Simulation summary

GGA-PBEsol gives AgBiS2 (R-3m) a volume of 21.2 Å³ per atom. In experiments on AgBiS2 (P-3m1), the volume is 22.79 Å³/atom (diffraction).

r²SCAN predicts that C1 In7 V2 (R-3m) has a volume of 20.8 Å³ per atom.

LDA predicts that hcp hafnium (P63/mmc) has a volume of 20.9 Å³ per atom. Experimentally, it has a volume of 22.38 Å³/atom (diffraction).

PET-OMAD-S (machine-learned potential) predicts that Ti (P6/mmm) has a volume of 16.5 Å³ per atom. Experimentally, Ti (P63/mmc) has a volume of 17.66 Å³/atom (diffraction).

r2SCAN+rVV10 predicts that KLiCdS2 (R3m) has a volume of 22.9 Å³ per atom.

GGA-PBE gives cubic sodium sulfide a volume of 23.6 Å³ per atom. Measurements on Na2S (Fm-3m) find a volume of 23.39 Å³/atom (diffraction).

PET-OMAD-S (machine-learned potential) gives β-cristobalite SiO2 (I-42d) (+1.5% biaxial strain in the (001) plane) a volume of 15.6 Å³ per atom. Experiment gives unstrained SiO2 (P3221) a volume of 12.55 Å³/atom (diffraction).

r2SCAN+rVV10 gives LiAuAs2Te4 (C2/m) a volume of 26.3 Å³ per atom.

GGA-PBEsol gives NaLiCl2 (P4/mmm) a volume of 19.4 Å³ per atom.

GGA-PBE gives rhombohedral aluminum carbide (at 15 GPa) a volume of 10.8 Å³ per atom. Experiment gives Al4C3 (R-3m) at ambient pressure a volume of 11.42 Å³/atom (diffraction).

PET-OMat-S (machine-learned potential) predicts that half-Heusler ScNiSb has a volume of 18.9 Å³ per atom.

r²SCAN predicts that In4Ga2Sb3As3 (P-4m2) (1 + 1 superlattice) has a volume of 29.8 Å³ per atom.